Calculated properties

G0W0@HSE06 run on CuInSeS (I212121), start: HSE06 finished: minimum direct energy gap Eg from HSE06-based G₀W₀ = 0.95 eV, difference between the lowest direct and fundamental band gaps (E_dir − Eg) from G₀W₀ on top of HSE06 = 0.00 eV [lab value: CuInSeS (I-42d): band gap 1.25 eV (powder, diffuse reflectance)]